DFT results

CdBiS2Cl in C2/m, Te on the Cl site, 1 out of 6 / GW (G0W0@r2SCAN) (remark: doubtful) / theoretical largest gap near EF 1.141 eV
HfNi2P2 in P-3m1 / r2SCAN / mean imaginary part of the interband dielectric function from 800 to 2500 nm 21
RbDyS2(0001) covered by tetragonal HfO2(101) / r2SCAN+rVV10 with HSE06 band edges (remark: 4f levels left out) / band offset VBM(HfO2) − VBM(RbDyS2) -5.54 eV / band offset CBM(HfO2) − CBM(RbDyS2) -2.37 eV
open-framework silicon (Si24), +3.38% [010]/[001] shear strain / SevenNet-0 (machine-learned potential) (remark: without LO-TO splitting) / top zone-centre optical mode 430 cm^-1; vs experiment: unstrained Si (diamond cubic, Fd-3m): highest zone-centre phonon 520 cm⁻¹ (single crystal, micro-Raman)
CoCuAl in P21/m / vdW-DF-cx (remark: doubtful: it includes the strain energy of another functional's geometry) / E_form -0.1 eV per atom
La2Pt2Zn in Immm / MS-B86bl (remark: doubtful: it includes the strain energy of another functional's geometry) / E_form -0.9 eV per atom
Y3SnB in Pm-3m / r2SCAN / zz component of the Y electric-field-gradient tensor in its principal axis system -24.7 ×10²¹ V/m² / η of the EFG at Y 0.00 / zz component of the Sn electric-field-gradient tensor in its principal axis system 0.00 ×10²¹ V/m² / zz component of the B electric-field-gradient tensor in its principal axis system 0.00 ×10²¹ V/m²
C7H8O3S in P212121 / r2SCAN+rVV10 / E_form -0.3 eV per atom
ZnPdCl6 in P-31c / r2SCAN+rVV10 shifted to the HSE06 gap / theoretical absorption onset relative to the band gap 0.07 eV / threshold energy for direct absorption of 10 per micrometer 2.89 eV / optical absorption coefficient for vertical transitions at a wavelength of 589 nm 0.00 per μm / ideal PCE at 0.5 μm absorber thickness (direct transitions only) 8.1 %
O_P substitutional defect at the interface between TiN(001) and InP(001), 1.43×10¹⁴ atoms/cm² / r2SCAN (remark: a nearly equal site gives another shift; the Fermi level reaches a band edge; a lone dopant may differ; an idealized interface; this method failed its lab check on Si and Ge) / electron barrier height -0.02 eV / SBH for holes 1.05 eV
gamma′-TiCo3, +0.8% uniaxial strain parallel to [111] / EAM (force field) / V/N 13 A^3/atom; vs experiment: unstrained TiCo3 (Pm-3m): volume 11.80 Å³/atom (diffraction)
NaCl-type indium monoselenide, (1 1 0) facet, InSe termination above InSe / r2SCAN / direction-averaged surface stress (tensile positive) 1.1 N/m
V2Au in I4/mmm / r2SCAN / V/N 15 A^3/atom
manaksite (KNaMnSi4O10) / r2SCAN+U / valence-band separation Ev1 − Ev2 within the VBM spin channel 0.83 eV
HfZr4Fe5 in P4/mmm / r2SCAN / d ln M/d ln V 3.51 / bulk modulus −V(∂P/∂V) 129 GPa
Ba2PtSe in R-3m / PET-OMat-S+D3(BJ) (machine-learned potential) / incompressibility 40 GPa
WMo2S6 in P-6m2 / r2SCAN+rVV10 and r2SCAN / main Raman peak position 385 cm^-1 / area % of the strongest Raman peak 41 / Raman scattering efficiency of the most intense mode 1300 ×10⁻⁹ per cm per sr / Raman scattering efficiency integrated over the whole spectrum 3300 ×10⁻⁹ per cm per sr / average electronic permittivity εel 10.82
Ce2Zn17 in R-3m / r2SCAN / energy above the ground-state hull 0.0 meV/atom / cohesive energy Ec 2.01 eV per atom / calculated density 7.61 g/cm3
Zn2GeO4 in Imma / HSE06 / HSE06 lattice thermal conductivity in the a direction at 300 K from the phonon BTE 11.33 W/m-K / lattice contribution to the thermal conductivity along b at 300 K (Boltzmann transport, HSE06 hybrid functional) 13.91 W/m-K / lattice part of the thermal conductivity parallel to c at 300 K (Boltzmann transport theory, HSE06 hybrid DFT) 11.49 W/m-K / MFP below which phonons contribute 50% of κ_lat at 300 K (HSE06, BTE) 81.0 nm / isotropic average of κl at 300 K in the absence of isotopic disorder (HSE06 Boltzmann transport calculation) 12.50 W/m-K / fractional four-phonon scattering rate Γ4/Γ_tot of heat-carrying phonons at 300 K from the HSE06 Boltzmann transport equation (BTE) 6.0 %
Sr2AlTe4 in P21/m / r2SCAN+rVV10 / E_form -1.3 eV per atom
α-beryllium hydride in Ibam / r2SCAN / linear pressure coefficient of Eg -73.8 meV/GPa / theoretical ∂Eg/∂(ln V) 1.91 eV / theoretical direct-gap volume deformation potential aV 1.91 eV / bulk modulus −V(∂P/∂V) 25.8 GPa
CsGaP in Immm / r2SCANh / V/N 33 A^3/atom
Ca2MnBr6 in C2/m, sheet, 1 layer / PBEsol+SOC / magnetization M 0.6 Bohr magnetons per atom
ZrTiBi in Cmcm / r2SCAN / CIELAB lightness 76 / colour parameter a* 0.00 / CIE b* 2 / C* (CIELAB color) 2